Simulation summary

With r²SCAN, we obtain for tetragonal Lu2Ba3O5Se (space group P4/mmm) a density of states effective mass for electrons of 0.56 m₀, an effective density of states in the conduction band at 300 K of 1.1e+19 cm^-3, a gap to the next-higher conduction band of 0.29 eV, a hole eff. mass of 1.3 m₀, a hole density-of-states effective mass of 3.9 m₀ and an effective density of states for holes at T = 300 K of 1.9e+20 cm^-3.
Calculations on chalcopyrite LiInSe2 (space group I-42d) with r²SCAN yield an enthalpy of formation of -1.06 eV per atom.
With r²SCAN, we obtain for Fe4Rh5Ir4 (space group I4/m) a DOS at the Fermi level (SOC included) of 0.90 per eV per atom and a spin-orbit-corrected cohesive energy E_coh of 5.50 eV per atom.
With r²SCAN+D3(BJ), we obtain for BaB2HfO6 (space group R-3c) an average electron effective mass of 1.19 m₀.
With r²SCAN, we obtain for tetragonal CuPt6Nb (space group P4/mmm) a lightness in the CIE L*a*b* color space of 86, a CIE a* of -3, a CIELAB yellow-blue coordinate b* of 2 and a CIELAB chroma C* of 3.
Calculations on monoclinic Ru2InSr6O12 (space group C2/m) with r²SCAN yield a 2p orbital population per O atom (occupied states) of 5.1 and an occupied O 2p band center relative to the Fermi level of -3.76 eV.
Experimentally, KFeO2 (Pbca) has a volume of 15.55 Å³/atom (diffraction). With optB88-vdW, we obtain for KFeO2 (space group Pbca) a V/N of 15.3 Å³/atom.
Calculations on monoclinic MnCuSrTe3 (space group P2_1/m) with r²SCAN+rVV10 yield a calculated density of 5.95 g cm⁻³.
With r²SCAN+rVV10, we obtain for cubic BeS (110) covered by tetragonal KrF2 (112) a work of separation of 1.54 J/m², a shortest film–substrate distance of 1.42 Å and a potential step due to the interface dipole of 1.45 eV.
Calculations on orthorhombic bromine monochloride (BrCl) (space group Cmcm) with r²SCAN with spin–orbit coupling yield a Seebeck tensor component S_aa at 900 K without doping of 691 uV/K, a Seebeck coefficient along b at zero doping and T = 900 K of -730 uV/K and an intrinsic c-axis thermopower at 900 K of 454 uV/K.
Calculations on monoclinic Sc4Y3GdO12 (space group Pm) with HISS yield a theoretical energy band gap of 7.26 eV.
With ensemble Monte Carlo (on r²SCAN's valleys corrected by HSE06), we obtain for triclinic AlInCu2Se3S (space group P1) a mean electron velocity over the first 50 nm of travel (E = 100 kV/cm) of 3.33 10⁷ cm/s and an electron v_d (100 kV/cm) of 0.89 10⁷ cm/s.
With r²SCAN, we obtain for ZrTiNb (space group C2/m) a lightness in the CIE L*a*b* color space of 81, a CIE a* of 0.00, a CIELAB yellow-blue coordinate b* of 3 and a CIELAB chroma C* of 3.
Calculations on orthorhombic Mg2SiO4 (100) covered by hexagonal WC (11-20), lattice match 2 with r²SCAN+rVV10 yield a shortest film–substrate distance of 2.14 Å and a potential step due to the interface dipole of 2.21 eV.
With r²SCAN+rVV10, we obtain for Cs2Ni3Te4 (space group Ibam) a calculated density of 5.95 g cm⁻³, a formation energy ΔE_cp relative to the most competing phases of 72 meV atom⁻¹, a cohesive energy per atom of 3.43 eV per atom and a DOS at the Fermi level of 0.53 per eV per atom.
Calculations on monoclinic Zn7Ba6F26 (space group C2/m) with r²SCAN shifted to the HSE06 gap yield a long-wavelength refractive index of 1.53, an optical permittivity ε_opt of 2.35, a refractive index at a wavelength of 589 nm of 1.54, a Δn(λ → ∞) of 0.003, a birefringence value (Δn) at λ = 589 nm of 0.003 and an Abbe's number of 93.
Calculations on the 121Sb Mössbauer spectrum of Sr3Au4Sb4 (space group Immm) with r²SCAN+rVV10 yield a mean IS (vs. InSb) of -0.70 mm/s.
With r²SCAN, we obtain for NbSnBi (space group Fddd) an ω_p of 2.63 eV, a v_F,rms of 3.92 ×10⁵ m/s, a ρλ of 29.4 ×10⁻¹⁶ Ω m², a plasma frequency along the direction where it is lowest of 2.48 eV, a maximum plasma frequency of 2.87 eV and a resistivity–mean free path product along the best axis of 25.1 ×10⁻¹⁶ Ω m².
With r²SCAN, we obtain for the (100) surface plane of tetragonal Cu4KS3 (space group P4/mmm) (top layer a half-occupied layer of Cu2S2, then KCu2S) a mean of the two principal surface stresses (tension positive) of 0.1 N/m.
Calculations on the (11-20) surface plane of rhombohedral BiInTe2 (space group R-3m) (film thickness 6.7 Å) with r²SCAN yield a mean nearest-neighbour (NN) spacing of 3.104 Å, a slab thickness between the outermost nuclei of 4.486 Å and a closest atom–atom distance of 3.022 Å.
Calculations on chalcopyrite magnesium germanium arsenide (temperature: 100) with Boltzmann equation in r²SCAN yield a directionally averaged lattice thermal conductivity κ_L at 100 K from the r2SCAN phonon BTE of 64.49 W/m-K, a worst-direction phonon thermal conductivity k_ph at 100 K (Boltzmann transport, r2SCAN) of 61.87 W/m-K, a κ_L,max/κ_L,min at 100 K (r2SCAN, BTE) of 1.13, an average phonon linewidth-to-frequency ratio at 100 K from the Boltzmann transport equation with r2SCAN of 0.14 % and a relative coherence contribution to the lattice thermal conductivity at 100 K (BTE, r2SCAN) of 0.31 %.
With r²SCAN, we obtain for orthorhombic CuBaO2Cl (space group Cmcm) an average QTAIM charge of Ba of 1.64 e, an average QTAIM charge of Cu of 1.27 e, an average QTAIM charge of O of -1.04 e and an average QTAIM charge of Cl of -0.82 e.
With r²SCAN, we obtain for orthorhombic IrSc3Ge3 (space group Cmcm) a theoretical energy band gap of 0.00 eV.
With r²SCAN, we obtain for Mg4Ir2SnSi (space group P-6m2) a 5d-projected local density of states at the Fermi level per eV per iridium atom of 0.34, a 5s-projected local density of states at the Fermi level per eV per tin atom of 0.032, a 5p-projected local density of states at the Fermi level per eV per tin atom of 0.40 and a 3p-projected local density of states at the Fermi level per eV per silicon atom of 0.39.